DFT results

r2SCAN predicts that NaCaNbO$_{4}$ (Cmcm) has a distance to the convex hull of 40 meV atom⁻¹, a cohesive energy of 5.88 eV/atom and a volumetric mass density of 3.47 g/cm3.
GW (G₀W₀@r2SCAN) gives β-Ga2Se3 (Cc) a calculated energy gap of 2.45 eV. As measured, it has a band gap of 2.28 eV (optical absorption edge).
r2SCAN gives Y$_{4}$CuIn (P2$_{1}$/m) an electric field gradient (EFG) V$_{zz}$ at copper nuclei of 7.04 ×10²¹ V/m², a copper electric field gradient (EFG) asymmetry parameter of 0.18, a magnitude of the Cu quadrupole coupling constant of 37.5 MHz, a max. NQR freq. (Cu) of 18.8 MHz, an electric field gradient (EFG) V$_{zz}$ at indium nuclei of 5.36 ×10²¹ V/m² and an indium electric field gradient (EFG) asymmetry parameter of 0.53.
r2SCAN+rVV10 predicts that Rb3TaS4 (Pnma) has a one-dimensional rms displacement of Rb atoms at 298 K of 0.172 Å, a one-dimensional rms displacement of Ta atoms at 298 K of 0.124 Å and a one-dimensional rms displacement of S atoms at 298 K of 0.160 Å.
r2SCAN+rVV10 predicts that TiSnSe4 (C2/m) has a Ti 3d projected DOS at the Fermi level (states/eV per Ti atom) of 0.21, a Sn 5s projected DOS at the Fermi level (states/eV per Sn atom) of 0.094, a Sn 5p projected DOS at the Fermi level (states/eV per Sn atom) of 0.019 and a Se 4p projected DOS at the Fermi level (states/eV per Se atom) of 0.29.
r2SCAN with spin–orbit coupling gives Na$_{2}$LiPSe$_{4}$ (I$\bar{4}$) an electronic band gap at the r2SCAN+SOC level of 1.68 eV.
r2SCAN predicts that Ca$_{2}$Zn$_{4}$AlGe$_{3}$ (P$\bar{4}$m2) has a density of states within about 0.4 eV of the Fermi energy of 0.177 states/eV per atom.
r2SCAN gives Sn$_{3}$O$_{4}$ (P4$_{2}$/mbc) (at 600 K) a third-order force as a percentage of the second-order force for classical thermal displacements of 24, a 4ph percentage of the scattering rate of heat-carrying modes of 13 and a percentage of κ$_{lat}$ carried by phonon coherences of 13.